Simulation summary

In the lab, AgSc (Pm-3m) shows a volume of 19.86 Å³/atom (diffraction). When B2 AgSc is calculated with GGA-PBEsol, the atomic volume is 19.3 Å³ per atom.
We ran r²SCAN with HSE06's shift on amorphous 54SnO₂-24.8In₂O₃-21.2Ga₂O₃ (mol%) (remark: a learned potential made the glass) and found that its refractive index at 633 nm is 2.057.
When trigonal O8 Rb1 S2 Y1 (P3̄, trigonal) is calculated with r²SCAN, the shortest S–O distance is 1.45 angstrom, the shortest Y–O distance is 2.24 angstrom and the shortest Rb–O distance is 3.13 angstrom.
When SnSc2Se4 (R-3m) is calculated with rVV10, the lowest zone-centre optic mode frequency (negative when imaginary) is 46.15 cm^-1.
When the (001) surface of Ag2NiRhF8 (P2/m) (ending in half a plane of Ag over 2 F) is calculated with r²SCAN, the local magnetic moment of the topmost Ni atoms is 1.55 μB.
We ran r²SCAN on FeCo4Ni7 (P-1) and found that its compression modulus is 215 GPa.
We ran r²SCAN on NaGd(SO4)2 (P21/m) and found that its net magnetization is 0.58 μB/atom.
When tetragonal Ga3 Ir4 Sn1 Y2 (P4̄m2, tetragonal) is calculated with r²SCAN, the reflectance at 450 nm is 53 %, the reflectance at 550 nm is 54 %, the reflectance at 633 nm is 55 % and the reflectance at 650 nm is 55 %.